PBEsol+DMFT run on Cr2Pd3Pt3 (Fmmm) (remark: not the ground state) finished: largest lasting moment of a d shell in the paramagnet = 3.852 μB, largest instantaneous moment of a d shell = 4.027 μB
DFT (r2SCAN) run on ScCu4Au (F-43m) finished: states at Fermi level with spin-orbit coupling = 0.51 per eV per atom
N12 run on BaCaBeSb2 (Cmc21), at 2 GPa finished: lowest optical phonon at the zone centre (negative if imaginary) = 51.39 cm⁻¹
DFT (r2SCAN) run on SmPS4 (I41/acd) finished: volume = 23.7 Å³ per atom [experiment: volume = 23.26 Å³/atom (diffraction)]
r2SCAN + spin-orbit coupling run on CuInTeS (I212121) (remark: The undoped crystal's own electrons and holes change the coefficient by 10 μV/K or more up to 10¹⁸ per cm³ at 300 K, up to 10¹⁹ at 600 K and up to 10²⁰ at 900 K, and the second set's often at heavier doping and lower temperature too. Those values, of which some even have their sign reversed, hang on the gap, and on giving electrons and holes the same relaxation time. r2SCAN usually makes a gap too narrow. HSE06 gives these bands a gap of 0.71 eV) finished: undoped conductivity over relaxation time (c, 300 K) = 0.037 ×10¹⁸ per Ω m s, undoped conductivity over relaxation time (c, 600 K) = 0.46 ×10¹⁸ per Ω m s, undoped conductivity over relaxation time (c, 900 K) = 1.4 ×10¹⁸ per Ω m s
r2SCAN shifted to the HSE06 gap run on RbSr4(BO3)3 (Ama2) finished: onset of direct absorption at 1 per μm = 6.94 eV, theoretical onset above band gap = 0.83 eV, onset of direct absorption at 10 per μm = 7.64 eV, direct absorption at 589 nm = 0.00 per μm, efficiency of an ideal solar cell 0.5 μm thick by direct absorption = 0.0 %
r2SCAN+rVV10 run on Ca2Rh3 (Immm) finished: energy of formation = -0.33 eV per atom
r2SCAN + spin-orbit coupling run on Ba2PdF6 (Cmce), electron transport (remark: The electrons are so heavy that they may hop rather than move in bands, which the calculation assumes) finished: Seebeck coefficient at 900 K (doping 1e+18 per cm³) = -810 μV/K, Seebeck coefficient at 900 K (doping 1e+19 per cm³) = -612 μV/K, Seebeck coefficient at 900 K (doping 1e+20 per cm³) = -413 μV/K, Seebeck coefficient at 900 K (doping 1e+21 per cm³) = -208 μV/K